Within PBE+U, Ag5CoSi2O8 [C2, monoclinic] is found to have a largest spin moment on one atom of 2.720 μB. rhombohedral chromium trichloride [R-3, rhombohedral] was studied in r²SCAN+rVV10, where its calculated band gap equals 2.43 eV. In experiments on CrCl3 (R-3), the optical gap is 1.76 eV (single crystal, low-temperature absorbance). Within PBEsol, zinc-blende CdSe [F-43m] (remark: without LO-TO splitting) is found to have a highest zone-center phonon of 168 cm⁻¹. Experiment gives it a zone-centre TO phonon of 169 cm⁻¹ (zincblende, 300 K). the Ag-Cu-Al compound AgCuAl2 [P3m1, trigonal] was studied in PBEsol, where its lowest optical phonon at the zone centre (negative if imaginary) equals 76.11 cm⁻¹.